First-principles data

formula; symmetry; case; theory; remark; result; experimental value
Be₂Si₂P₃As; C2, No. 5; -; GLLB-SC; -; effective mass of electrons 0.34 m_e; -
Y₂NiRh; P2₁/m, No. 11; -; DFT (r2SCAN); -; "C44 38.7 GPa; C55 32.1 GPa; C66 42.5 GPa; C15 -3.4 GPa; C25 1.2 GPa; C35 6.2 GPa"; -
Sc2PuS4; Cmcm; -; DFT (r2SCAN); -; total magnetic moment per atom 0.00 μB/atom; -
La₄BiSb₂Se; P2/m, No. 10; antimony-121 Mössbauer spectra; r2SCAN+rVV10; -; average isomer shift relative to InSb 1.14 mm/s; -
Zr₃Co₃GaGe₂; P6̄2m, No. 189; -; DFT (r2SCAN); -; K0 147 GPa; -
Sr2HfPtO6; C2/m; +3% biaxial strain in the (001) plane, other dimensions held; DFT (PBEsol); -; "lowest Γ-point phonon frequency excluding acoustic modes (imaginary reported as negative) 40.31 cm⁻¹; mean clamped-ion dielectric constant 5.778; isotropically averaged refractive index n(λ → ∞) 2.404"; -
Ti₃Si; Pm3̄m, No. 221; -; DFT (r2SCAN); -; atomic volume 15.5 Å³ per atom; -
Ag₂GaCrO₄; P3̄m1, No. 164; -; r2SCAN+U; -; K0 161 GPa; -
Ba5P4; Cmce; (001) surface, 8.3 Å film; hybrid DFT (HSE06); -; theoretical lowest direct bandgap 1.408 eV; -
ZrTaSi; Pnma; -; DFT (r2SCAN); -; "nearest-neighbour bond length d(Ta–Si) 2.60 angstrom; nearest-neighbour bond length d(Zr–Si) 2.77 angstrom"; -
CsBaBi; Pnma; (101) surface; DFT (r2SCAN); -; surface energy σ 0.29 J/m2; -
CaGe2O5; P-1; -; GW (G0W0@r2SCAN); -; "theoretical smallest direct gap 5.51 eV; quasiparticle residue at the top of the valence band 0.78; quasi-particle pole strength at the conduction band bottom 0.84; theoretical band gap with SOC 5.47 eV; theoretical min. direct gap (incl. SOC) 5.51 eV"; -
La₂TiAu₄O₂; I4/mmm, No. 139; -; DFT (r2SCAN); the magnetic order is undecided; total magnetic moment per atom 0.00 μB/atom; -
rock-salt zirconium monocarbide; -; -; DFT (r2SCAN); -; atomic volume 13.1 Å³ per atom; volume = 12.98 Å³/atom (298 K, diffraction)
SrEu₄Mg; P4/mmm, No. 123; -; hybrid DFT (HSE06); -; "density of states N(E) averaged over approximately EF ± 0.2 eV 0.847 states/eV per atom; electron spin polarization in an energy window around EF 15.62 %; polycrystalline shear modulus in the Voigt-Reuss-Hill approximation 9.13 GPa; Hill-averaged Young's modulus 22.32 GPa; elastic tensor component C11 24.45 GPa; elastic tensor component C12 6.65 GPa"; -
amorphous aluminum-nitrogen (50 at.% Al and 50 at.% N); -; Ta_Al, average over sites; hybrid DFT (HSE06); "this method missed its lab check in oxides; a learned potential made the glass; only 3 of 6 sites gave a value; often inside a band"; "vertical (Franck–Condon) 0 → -1 transition level above the VBM 3.90 eV; Ec − E_vert(0→-1) -0.40 eV"; -